Crystal	Symmetry	Case	experiment	Theory	Remark	Result
BBe2F2O3Rb	R32, #155	-	-	r²SCAN	-	electronic dielectric constant 2.16; lowest optical phonon frequency at Γ 76 cm-1; highest Γ-point phonon frequency including LO–TO splitting 1398 cm-1
Au2CaPd4Y	P4/mmm, #123	-	-	r²SCAN	-	calculated energy gap 0.00 eV
AuI4NaO12	P1, #1	-	-	r²SCAN	-	density 5.40 g cm⁻³; decomposition energy ΔE_d (compound minus competing phases) 7 meV per atom; atomization energy per atom 2.85 eV atom⁻¹
CHo3Mg	Pm-3m, #221	-	-	PET-OMat, quasi-harmonic to first order (on a structure that the potential relaxed and DFT didn't)	-	orientationally averaged coefficient of linear thermal expansion α at 300 K from a machine-learned interatomic potential 8.8 ×10⁻⁶ K⁻¹; mean α_L (ML potential, 300–1000 K) 9.4 ×10⁻⁶ K⁻¹; average Grüneisen parameter at 300 K from a machine-learning potential 1.05; linear thermal expansion coefficient along the a axis at 300 K from a machine-learning potential 8.8 ×10⁻⁶ K⁻¹; b-axis CTE at 300 K (ML potential) 8.8 ×10⁻⁶ K⁻¹; axial thermal expansivity (1/c)(dc/dT) at 300 K from an ML potential 8.8 ×10⁻⁶ K⁻¹
Sb2SnTe4	R-3m, #166	-	formation enthalpy = -143.6 kJ/mol (powder, 298 K, EMF of concentration cells)	LAK	doubtful: it includes the strain energy of another functional's geometry	ΔE_f -0.06 eV atom⁻¹
Ge2O6SnTi	P4/mmm, #123	-	-	GGA-PBEsol	doubtful	harmonic average of the effective mass of holes over crystal directions 1.322 m_e
calcite CCaO3	-	uniaxially strained by -1.5% along [0001]	-	GGA-PBEsol	-	average transverse strain 0.408 %
AlCl5Li2	P2_1, #4	-	-	r2SCAN, of the electrons alone, at long wavelengths	-	linear birefringence 0.009; refractive index n 1.569
Ga2Li3	R-3m, #166	+3.6% [0001]/[11-20] shear strain	-	RPBE+SOC	-	N(E) within ~0.2 eV of E_F 0.181 states/eV per atom
Ca2BeAs2	Ibam	-	-	r²SCAN	-	V/N 21.8 Å3/atom
cubic perovskite BaMoO3	-	-	density = 7.079 g/cm³ (perovskite type, X-ray cell volume)	r²SCAN	-	density 7.01 g cm⁻³; decomposition energy ΔE_d (compound minus competing phases) -33 meV per atom; atomization energy per atom 5.88 eV atom⁻¹; total DOS at the Fermi energy 0.31 per eV per atom
Na3AlH6	P21/c	-	-	GW (G0W0 from r2SCAN)	-	calculated energy gap 5.75 eV
wurtzite CSi	-	-	CSi (hexagonal, P63mc): static permittivity = 10 (300 K)	GGA-PBEsol	-	total (electronic + ionic) dielectric constant 10.6
CsCl-type AlRh	-	pressure: 3 GPa	-	GGA-PBEsol	-	N(E) within ~0.2 eV of E_F 0.256 states/eV per atom; avg. Fermi velocity v_F 5.820 10⁵ m/s; ħω_p (directional average) 4.942 eV; ρ_0λ averaged over transport directions 17.00 10⁻¹⁶ Ω m²
Al2Ca6Ni	Immm, #71	-	-	r²SCAN	-	density 2.16 g cm⁻³; decomposition energy ΔE_d (compound minus competing phases) 124 meV per atom; atomization energy per atom 2.81 eV atom⁻¹
CsTl4	I4/mmm, #139	-	-	r²SCAN	-	magnetization M 0.00 μB per atom
ScPd5H4	Cmmm	-	-	r²SCAN	-	V/N 10.3 Å3/atom
B2C2Ca (001)	I4/mcm, #140	-	-	r2SCAN+rVV10	-	electron work function 1.72 eV
gamma AlTi	-	biaxially strained by +3% in the (001) plane, cell otherwise fixed	unstrained AlTi (phase not stated): resistivity = 48.5 μΩ cm (fused sample)	r²SCAN	-	room-temperature resistivity 20.3 micro-ohm cm
B2 GaRu	Pm-3m	-	-	PET-OMAD-S (machine-learned potential)	-	incompressibility 206 GPa
F9K2Ti2	P1, #1	-	-	r2SCAN+U	-	magnetization M 0.08 μB per atom
BiBr6InRb2	P-1, #2	-	-	r2SCAN+rVV10	-	DOS effective mass of electrons m_de 0.52 m_e; lightest principal electron mass 0.12 m_e; effective electron mass m_n* in the direction of largest mass 1.55 m_e; energy separation to the next conduction band at the CBM 0.17 eV; DOS effective mass m_d* for holes 0.22 m_e; minimum eigenvalue of the hole effective-mass tensor 0.17 m_e
Cd2Y	P4/nmm, #129	-	-	r²SCAN	-	shear modulus 26 GPa; Young's modulus 69 GPa
rutile F2Zn	-	-	density = 4.9 g/cm³ (tetragonal), cohesive energy = 3.63 eV per atom (heats of formation)	r2SCAN+rVV10	-	density 5.02 g cm⁻³; decomposition energy ΔE_d (compound minus competing phases) -2557 meV per atom; atomization energy per atom 3.77 eV atom⁻¹
TlPO2F2	P21/m	-	-	rev-vdW-DF2	-	ΔE_f -2.19 eV atom⁻¹
CNORb	P4mm, #99	-	-	r²SCAN	-	magnetization M 0.00 μB per atom
cubic CdTe	F-43m, #216	-	a = 6.482 Å, density = 5.85 g/cm³ (polycrystal, hot-pressed)	GGA-PBEsol	-	lattice parameter a 6.470 Å; density 5.887 g cm⁻³; average nearest-neighbor distance 2.801 Å
Fe2LaP2	I4/mmm, #139	-	band gap = 0 eV (a metal, no gap)	GGA-PBE	-	calculated energy gap 0.00 eV
Li4Br3Cl	R-3m	-	-	r2SCAN+rVV10	-	magnetization M 0.00 μB per atom
hcp Ti	-	pressure: 9 GPa	-	MEAM (force field)	-	lowest zone-center optical phonon frequency (negative if imaginary) 179.2 cm-1
α-Al2O3	R-3c, #167	-	-	MS2	doubtful	harmonic average of the effective mass of holes over crystal directions 1.061 m_e
Lu	P6_3/mmc, #194	-	-	GGA-PBEsol	without LO-TO splitting	highest-frequency Γ mode without LO–TO splitting 127 cm-1